[r²SCAN] Ag3PS4 (P-43n, #218) (remark: has imaginary modes): static dielectric constant = 13.3
[r2SCAN+rVV10] Fm-3m K2O(111) on I41/amd BaCu2O2(100): work of separation = 0.738 J/m², shortest distance across = 1.78 Å, interface dipole = -1.74 eV
[r2SCAN + SOC] KC3O4N3 (C2/m, #12) (remark: The undoped crystal's own electrons and holes change the coefficient by 10 μV/K or more up to 10¹⁸ per cm³ at 900 K, and the second set's often at heavier doping and lower temperature too. Those values hang on the gap, and on giving electrons and holes the same relaxation time. r2SCAN usually makes a gap too narrow. HSE06 gives these bands a gap of 1.61 eV): undoped conductivity over relaxation time (best conducting, 600 K) = 0.00019 ×10¹⁸ per Ω m s, undoped conductivity over relaxation time (best conducting, 900 K) = 0.011 ×10¹⁸ per Ω m s, undoped conductivity over relaxation time (second, 600 K) = 0.00011 ×10¹⁸ per Ω m s, undoped conductivity over relaxation time (second, 900 K) = 0.0066 ×10¹⁸ per Ω m s, undoped conductivity over relaxation time (third, 600 K) = 8e-05 ×10¹⁸ per Ω m s, undoped conductivity over relaxation time (third, 900 K) = 0.0052 ×10¹⁸ per Ω m s
[r²SCAN] (118) ZrGa3 surface (I4/mmm, #139): surface energy = 1.03 J/m²
[HSE] Au2InAlS2Se2 (P1, #1): lowest optical phonon at the zone centre (negative if imaginary) = 44.01 cm⁻¹
[r2SCAN+rVV10] Cs8OI3Br3 (R-3m, #166): electrons per atom (filled shells, Br 4p) = 5.8, band centre from the valence band top (filled shells, Br 4p) = -2.82 eV
[r2SCAN+rVV10] Sr5Bi3F (I4/mcm), at 300 K: lattice thermal conductivity = 0.73 W/(m K), isotopically pure lattice thermal conductivity = 0.73 W/(m K), lattice thermal conductivity in 100 nm grains = 0.62 W/(m K), lattice thermal diffusivity = 0.61 mm²/s, isochoric heat capacity = 1.20 MJ/(m³ K), heat capacity weighted anharmonic linewidth percent of frequency = 2.8
[r2SCAN+rVV10] AgBi2US6 (R3, #146): formation energy = -0.75 eV per atom
[r2SCAN+rVV10] In5I5Cl (C2/m, #12): volume = 38.5 Å³ per atom
[MACE-MPA-0 (machine-learned potential)] L12 Fe3Ge, +1% (001) biaxial strain: volume = 12.3 Å³ per atom; vs measured: unstrained Fe3Ge (P63/mmc): volume = 12.21 Å³/atom (diffraction)
[HSE06 + SOC] AgAlSiTe4 (I-4, #82): undoped Seebeck coefficient (a, 900 K) = -33 μV/K, undoped Seebeck coefficient (c, 900 K) = -334 μV/K
[r2SCAN+rVV10 shifted to the HSE06 gap] La2I5 (P21/m, #11): calculated onset above band gap = 0.17 eV, onset of direct absorption at 10 per μm = 1.22 eV, direct absorption at 589 nm = 3.4 per μm, efficiency of an ideal solar cell 0.5 μm thick by direct absorption = 20.3 %